Calculated properties

ThRh3 (Pm-3m) by PBE0 => mean atomic volume 17.1 Å3/atom; vs measured: volume 17.73 Å³/atom (diffraction)
BaLaNbO5 (Pna2_1, no. 33) by r²SCAN => mean atomic volume 14.6 Å3/atom
Sc31AsO64 (Cm, no. 8) by r²SCAN => mean atomic volume 10.6 Å3/atom
Be2O(CN2) (P-4m2, no. 115) by r²SCAN+rVV10 => mean atomic volume 8.3 Å3/atom
K2PdPo2 (Immm, no. 71) by r²SCAN+rVV10 => mean atomic volume 34.1 Å3/atom
HgMg4SSe4 (R3m) by r²SCAN => mean atomic volume 26.1 Å3/atom
Co2NiSi3P6 (C2, no. 5), (010) in-plane biaxial strain of +2.4% by SevenNet-0 (machine-learned potential) (remark: doubtful: it relaxed to a cell whose proportions differ from the given one's by over 8%) => mean atomic volume 16.4 Å3/atom
Mg2AgAlS4 (Fmm2, no. 42) by SOGGA11 => mean atomic volume 22.6 Å3/atom